DFT results

According to G0W0+BSE, hafnium zirconium titanium oxide (HfZr2TiO8) (I-42m) ((001)-plane biaxial strain: +1%) has a binding energy of the first direct exciton of 0.605 eV, a spectral position of the lowest-energy bright exciton of 4.983 eV and a n(589 nm) with excitonic effects of 2.276.

At the HSE06+BSE level, seleninyl fluoride (P2_1/m) (3 GPa) shows a binding energy of the first direct exciton of 2.635 eV, a spectral position of the lowest-energy bright exciton of 2.945 eV and a n(589 nm) with excitonic effects of 1.780.

According to HSE06+BSE, C2H6Zn (P2_1/c) has a binding energy of the first direct exciton of 1.397 eV, a spectral position of the lowest-energy bright exciton of 4.691 eV and a n(589 nm) with excitonic effects of 1.895.

According to HSE06+BSE, InSbF6 (C2/m) has a binding energy of the first direct exciton of 0.966 eV, a spectral position of the lowest-energy bright exciton of 3.934 eV and a n(589 nm) with excitonic effects of 1.837.

At the HSE06+BSE level, KAlSiO4 (I-4) ((001)-plane biaxial strain: -0.5%) shows a binding energy of the first direct exciton of 1.113 eV, a reflectance R at λ = 589 nm of 5.341 % and a n at 589 nm of 1.601. In the lab, unstrained KAlSiO4 (kalsilite, P63) shows a refractive index of 1.54 (at 589 nm, anisotropic crystal).

According to HSE06+BSE, LiSeO4 (P-1) has a binding energy of the first direct exciton of 2.600 eV and a spectral position of the lowest-energy bright exciton of 4.170 eV.

According to HSE06+BSE, barium molybdate (Cmcm) has a binding energy of the first direct exciton of 2.155 eV, a spectral position of the lowest-energy bright exciton of 3.680 eV and a n(589 nm) with excitonic effects of 1.866.

At the HSE06+BSE level, lutetium oxyfluoride (R-3m) (remark: doubtful) shows a binding energy of the first direct exciton of 0.952 eV and a n(589 nm) with excitonic effects of 1.895.

According to HSE06+BSE, CsCl-type cesium iodide (2 GPa) has a binding energy of the first direct exciton of 0.484 eV, a spectral position of the lowest-energy bright exciton of 4.583 eV and a n(589 nm) with excitonic effects of 2.096. Measurements on CsI (Pm-3m) at ambient pressure find a refractive index of 1.8 (298 K, unactivated).

At the HSE06+BSE level, MgWO4 (I41/a) shows a binding energy of the first direct exciton of 1.013 eV and a n(589 nm) with excitonic effects of 2.120. In the lab, MgWO4 (P2/c) shows a refractive index of 2.167 (at 1064 nm, greatest principal value, prisms).

At the HSE06+BSE level, TeO3 (R-3c) (-1.6% uniaxial strain along [0001]) shows a binding energy of the first direct exciton of 0.377 eV and a n(589 nm) with excitonic effects of 2.187.

According to HSE06+BSE, titanium tin oxide (TiSn3O8) (C222) has a binding energy of the first direct exciton of 0.931 eV, a spectral position of the lowest-energy bright exciton of 3.772 eV and a n(589 nm) with excitonic effects of 2.105.

According to HSE06+BSE, KAlC2O6 (R-3) has a binding energy of the first direct exciton of 3.237 eV, a spectral position of the lowest-energy bright exciton of 5.990 eV and a n(589 nm) with excitonic effects of 1.683.

According to HSE06+BSE, BaMgB2O5 (C2) ((100)-plane biaxial strain: +0.5%) has a binding energy of the first direct exciton of 0.909 eV, a spectral position of the lowest-energy bright exciton of 5.493 eV and a n(589 nm) with excitonic effects of 1.744.

At the G0W0+BSE level, double perovskite Ba2CdWO6 (Fm-3m) shows a binding energy of the first direct exciton of 1.014 eV, a spectral position of the lowest-energy bright exciton of 4.190 eV and a n(589 nm) with excitonic effects of 2.246.

At the HSE06+BSE level, BaSiSb2O8 (C2/m) shows a binding energy of the first direct exciton of 0.910 eV, a spectral position of the lowest-energy bright exciton of 3.077 eV and a n(589 nm) with excitonic effects of 1.939.

According to HSE06+BSE, ordered Hf0.5Ti0.5O2 (P2_1/m) (constrained to the HfSnO4 lattice) has a binding energy of the first direct exciton of 0.655 eV, a spectral position of the lowest-energy bright exciton of 3.919 eV and a n(589 nm) with excitonic effects of 2.446. Experimentally, Hf0.5Ti0.5O2 (orthorhombic, Pbcn) has a refractive index of 2.2 (film, at 550 nm, annealed, XPS Hf:Ti 0.38:0.62).

At the HSE06+BSE level, cesium lanthanum silver bromide (Cs2LaAgBr6) (Fm-3m) (remark: doubtful) shows a binding energy of the first direct exciton of 1.104 eV and a n(589 nm) with excitonic effects of 1.948.

According to HSE06+BSE, Mg4SnSiO8 (P3m1) has a binding energy of the first direct exciton of 0.987 eV, a spectral position of the lowest-energy bright exciton of 4.036 eV and a n(589 nm) with excitonic effects of 1.788.

At the G0W0+BSE level, urea (CH4N2O) (P-421m) (at 2 GPa) shows a binding energy of the first direct exciton of 2.302 eV, a spectral position of the lowest-energy bright exciton of 7.197 eV and a n(589 nm) with excitonic effects of 1.641. When CH4N2O (P-421m) at ambient pressure is measured, the refractive index is 1.603 (at 589 nm, along c, mineralogical optical data).

At the HSE06+BSE level, RbLiGeF6 (P312) shows a binding energy of the first direct exciton of 3.158 eV, a spectral position of the lowest-energy bright exciton of 6.490 eV and a n(589 nm) with excitonic effects of 1.445.

According to HSE06+BSE, β-beryllium oxide (+0.5% uniaxial deformation along [001]) has a binding energy of the first direct exciton of 0.736 eV and a n(589 nm) with excitonic effects of 1.755. Measurements on unstrained BeO (phase not stated) find a refractive index of 1.73 (at 589 nm, mean index). Measurements on unstrained BeO (wurtzite, P63mc) find an exciton binding energy of 175 meV.

According to G0W0+BSE, AlB2N3 (I-4m2) (6 GPa) has a binding energy of the first direct exciton of 0.304 eV and a n(589 nm) with excitonic effects of 2.124.

At the HSE06+BSE level, M'-yttrium tantalate ((010)-plane biaxial strain: -1.5%) shows a binding energy of the first direct exciton of 1.093 eV, a spectral position of the lowest-energy bright exciton of 5.490 eV and a n(589 nm) with excitonic effects of 2.187.